Benchmark for UO2(SeO4) (P21/c)

Volume: calculated: HSE06+D3 15.07 Å³/atom; r2SCAN+D4 15.16 Å³/atom; r2SCAN 15.72 Å³/atom | expt.: 15.43 Å³/atom (diffraction)